Ga3PAsSb [P3m1], +2% uniaxial strain along [0001] | PBEsol | volume per atom 24.0 A^3/atom
AlMoF6 [#148] | r2SCAN+U+rVV10 | volume per atom 11.8 A^3/atom
RuAl5 [#164] | rev-vdW-DF2 | volume per atom 15.7 A^3/atom
LiYbW2O8 [#13] | r2SCAN | volume per atom 11.9 A^3/atom [measured: volume 11.82 Å³/atom (diffraction)]
Na2(NO2)(NO3) [#5], spin polarization neglected | r2SCAN | volume per atom 12.4 A^3/atom
Na3HfRuO6 [#167] | r2SCAN | volume per atom 12.7 A^3/atom
Pt6AgSn [#123] | r2SCAN | volume per atom 16.0 A^3/atom
MgMn2NAs [#63] | SevenNet-l3i5 (machine-learned potential) | volume per atom 13.1 A^3/atom
NbCd3 [#221] | r2SCAN | volume per atom 19.5 A^3/atom [measured: volume 18.72 Å³/atom (diffraction)]
K2TlAgCl6 [#14] | r2SCAN+rVV10 | volume per atom 26.5 A^3/atom
FePtCo2Mn8 [#6] | MACE-MPA-0 (machine-learned potential) | volume per atom 11.8 A^3/atom
Ba2ZnTeS5 [#36] | r2SCAN+rVV10 | volume per atom 25.5 A^3/atom
K4Ag6BaF24 [#79] | r2SCAN | volume per atom 17.4 A^3/atom
TiMnAl6 [#123] | r2SCAN | volume per atom 14.9 A^3/atom
Hg5Se4Te [#160] | PET-MAD-S 1.6 (machine-learned potential) | volume per atom 30.9 A^3/atom
KRb2TlCl6 [#148] | r2SCAN+SOC | volume per atom 32.7 A^3/atom
Cs2NaLi2Br5 [P1], Cm order | PET-OMat-S (machine-learned potential) | volume per atom 35.7 A^3/atom
AgAsSe3F6 [#12] | r2SCAN+rVV10 | volume per atom 16.7 A^3/atom [measured: volume 17.28 Å³/atom (173 K, diffraction)]
CaLaFe2C2 [Imma] | PBEsol | volume per atom 16.0 A^3/atom
BaIr2In8 [#12] | r2SCAN | volume per atom 25.2 A^3/atom
PbBi4S7 [#8] | r2SCAN+rVV10 | volume per atom 25.9 A^3/atom
Ca3GeO [Imma] | MACE-MPA-0 (machine-learned potential) | volume per atom 21.7 A^3/atom [measured: Ca3GeO (Pm-3m): volume 21.14 Å³/atom (diffraction)]
CoRuGaGe [#216] | r2SCAN | volume per atom 12.8 A^3/atom
CdHgS2 [Cm] | PBEsol | volume per atom 25.0 A^3/atom